[PBEsol, Reuss's bound at 300 K, on the crystal relaxed again in that] thenardite-type cadmium orthosilicate: bulk modulus = 109 GPa; vs experiment: bulk modulus = 119.2 GPa (single crystal, 298 K, single-crystal X-ray diffraction in a diamond-anvil cell to 9.51 GPa)